Na2YLaTe4 (space group #10) / vdW-DF-C09 (remark: doubtful: it includes the strain energy of another functional's geometry) / formation energy: -1.4 eV per atom
MgZn3S4 (space group #38) / B3PW91 / theoretical smallest direct gap: 3.918 eV [experimental value: Zn0.75Mg0.25S (alloy, P63mc): band gap = 3.95 eV (film, 300 K, optical transmission)]
NaLi3B2F10 (space group C2/m), +0.5% biaxial strain in the (001) plane / HISS / lowest optical phonon at the zone centre (negative if imaginary): -77.38 cm⁻¹
Y2CuP2O (space group #12) / DFT (r2SCAN) / rms displacement at 298 K (P, a): 0.073 Å / rms displacement at 298 K (P, b): 0.078 Å / rms displacement at 298 K (P, c): 0.081 Å / rms displacement at 298 K (O, a): 0.085 Å / rms displacement at 298 K (O, b): 0.074 Å / rms displacement at 298 K (O, c): 0.082 Å
cobalt phosphoselenide (CoPSe) (space group #61), V(P) defect, growth conditions giving the lowest defect formation energy / r2SCAN with HSE06 band edges / formation energy with Fermi level at valence band top (charge -1): 2.87 eV / formation energy with Fermi level at valence band top (charge -2): 3.68 eV
Bi4As2S3 (space group #164), Se(As) defect, site fraction 1/8 / DFT (LDA) (remark: doubtful: it includes the strain energy of another functional's geometry) / substitution energy: -0.5 eV
NaPSe2 (space group #160) / DFT (r2SCAN) / formation energy: -0.4 eV per atom
Cmcm InPO4(001) on P63/mmc MoSe2(0001) / r2SCAN+rVV10 / shortest distance across: 2.77 Å
KAg2PS4 (space group I-42m) / DFT (r2SCAN) / mean phonon frequency (K): 111 cm-1 / mean phonon frequency (Ag): 62 cm-1 / mean phonon frequency (P): 396 cm-1 / mean phonon frequency (S): 237 cm-1
Zr5Pb3O (space group P63/mcm) / DFT (r2SCAN) / theoretical band gap: 0.0 eV
KMoCl5 (space group #15) / r2SCAN+U+rVV10 / formation energy: -1.4 eV per atom
KV4O8 (space group #12) / r2SCAN+U / electron mass (along b): 2.3 m_e / electron mass (along a): 3.0 m_e / electron mass (along c): 26 m_e
Zr2AlSi2 (space group C2/c) / DFT (LDA) (remark: doubtful: it includes the strain energy of another functional's geometry) / formation energy: -0.8 eV per atom
Gd2ReO5 (space group #85), neutral V(Re) defect, Re-rich growth conditions, 2c site at fractional coordinates (0.25, 0.25, 0.54) / DFT (r2SCAN) / unrelaxed formation energy: 9.99 eV / change of net moment: 1 μB
PbAs2O6 (space group #162) / r2SCAN shifted to the HSE06 gap / refractive index at long wavelengths: 2.00 / electronic permittivity: 3.99 / refractive index at 589 nm: 2.04 / birefringence at long wavelengths: 0.025 / birefringence at 589 nm: 0.031 / Abbe number: 31 [experimental value: refractive index = 2.2 (at 589 nm)]
ZrCr5P3 (space group #11) / DFT (r2SCAN) / density: 6.08 g/cm³ / energy above competing phases: 9 meV/atom / cohesive energy: 4.31 eV/atom / states at Fermi level: 0.64 per eV per atom